{"compound": "ZrH₂Po", "space_group": "R3m", "method": "HSE06", "calculated band gap [eV]": 0.44}
{"compound": "ordered Ga₀.₂₅Al₀.₇₅P₀.₂₅As₀.₇₅", "space_group": "P3m1", "method": "M06", "calculated band gap [eV]": 2.76}
{"compound": "MoIr7", "space_group": "Fm-3m", "method": "r2SCAN", "calculated band gap [eV]": 0.00}
{"compound": "Li₃Ni(CO₃)(PO₄)", "space_group": "P2₁/m", "method": "HSE06", "calculated band gap [eV]": 5.66}
{"compound": "SrGa₂P₂ (strontium gallium phosphide)", "space_group": "P6₃/mmc", "system": "same cell size and shape as SrAl₂P₂", "method": "HSE06", "calculated band gap [eV]": 0.77}
{"compound": "intermetallic SrMgAg₅", "space_group": "I4̄m2", "system": "+1% isotropic strain within the (001) plane", "method": "HSE06", "calculated band gap [eV]": 0.00}
{"compound": "tristrontium tungstate (Sr₃WO₆)", "space_group": "P2₁/c", "method": "HSE06", "calculated band gap [eV]": 4.60}
{"compound": "PbSi6", "space_group": "Cmmm", "method": "r2SCAN", "calculated band gap [eV]": 0.00}
{"compound": "intermetallic Mg₄AlSn", "space_group": "P4/mmm", "method": "r2SCAN+SOC", "calculated band gap [eV]": 0.00}
{"compound": "MnAl2VSe5", "space_group": "Cm", "method": "HSE06", "calculated band gap [eV]": 1.56}
{"compound": "Ba3TeO6", "space_group": "R-3", "method": "HSE06", "calculated band gap [eV]": 5.20}
{"compound": "YInSe₂ (yttrium indium selenide)", "space_group": "R3m", "method": "HISS", "calculated band gap [eV]": 1.35}
{"compound": "Ba₄ScIr₃O₁₂ (barium scandium iridium oxide)", "space_group": "R3̄m", "method": "HSE06", "calculated band gap [eV]": 0.94}
{"compound": "ordered In₀.₂Al₀.₈P₀.₆As₀.₄", "space_group": "Imm2", "system": "under biaxial strain of -3.6% in the (001) plane, other dimensions fixed", "method": "rSCAN", "calculated band gap [eV]": 1.57}
{"compound": "Rb₂C₆O₄Br₂·2H₂O", "space_group": "P2₁/c", "method": "HSE06", "calculated band gap [eV]": 2.30}
{"compound": "ordered Hf₀.₈₇₅Zr₀.₁₂₅O₂", "space_group": "P1", "method": "GW (G₀W₀@r2SCAN)", "calculated band gap [eV]": 6.35}
{"compound": "ordered Hf₀.₈Ti₀.₂N", "space_group": "R3̄m", "method": "r2SCAN", "calculated band gap [eV]": 0.00}
{"compound": "Sc2TiO5", "space_group": "Cmc21", "method": "r2SCAN", "calculated band gap [eV]": 3.72}
{"compound": "RbRhSe2", "space_group": "R-3m", "method": "GW (G₀W₀@HSE06)", "calculated band gap [eV]": 1.88}
{"compound": "CuAsO₂", "space_group": "C2", "method": "HSE06", "calculated band gap [eV]": 3.29}
{"compound": "pyrophanite (manganese titanate)", "space_group": "R3̄", "system": "based on the r²SCAN + U crystal structure", "method": "GLLB-SC", "calculated band gap [eV]": 4.35}
{"compound": "BaV₂O₆·H₂O", "space_group": "P2₁2₁2₁", "system": "structure from r2SCAN relaxation", "method": "r2SCAN0", "calculated band gap [eV]": 5.77}
{"compound": "LiCu₂O₃ (lithium copper oxide)", "space_group": "Immm", "method": "r2SCAN+U+rVV10", "calculated band gap [eV]": 0.00}
{"compound": "Rb₂Mg₃SiAs₄", "space_group": "C222", "method": "DD-r2SCANH", "calculated band gap [eV]": 2.11}
{"compound": "Ba₃Bi₂InO₉ (barium bismuth indium oxide)", "space_group": "P3̄m1", "method": "r2SCAN", "calculated band gap [eV]": 0.00}
{"compound": "LaScSe₂ (lanthanum scandium selenide)", "space_group": "R3̄m", "method": "HSE06", "calculated band gap [eV]": 0.00}
{"compound": "Ta₂V₀.₆₆₇Mg₀.₃₃₃O₆", "space_group": "P4₂/mnm", "system": "chemically disordered alloy", "method": "HSE06", "calculated band gap [eV]": 1.59}
{"compound": "Sr₄Sb₂S", "space_group": "Cmce", "method": "HSE06", "calculated band gap [eV]": 1.62}
{"compound": "RbSm(CO₃)₂", "space_group": "C2/c", "method": "HSE06", "remark": "4f levels left out", "calculated band gap [eV]": 6.10}
{"compound": "InGaPAs", "space_group": "Pmm2", "method": "HSE06", "calculated band gap [eV]": 1.11}
{"compound": "rock-salt MnTe", "space_group": "Fm-3m", "method": "GW (G₀W₀@r2SCAN)", "calculated band gap [eV]": 1.00, "experiment": "MnTe (P63/mmc): band gap 1.3 eV (roughly, an indirect gap, at liquid-helium temperature, on a bulk sample)"}
{"compound": "Zr2TiPd2Ni2As4", "space_group": "Pm", "method": "HSE06", "calculated band gap [eV]": 0.00}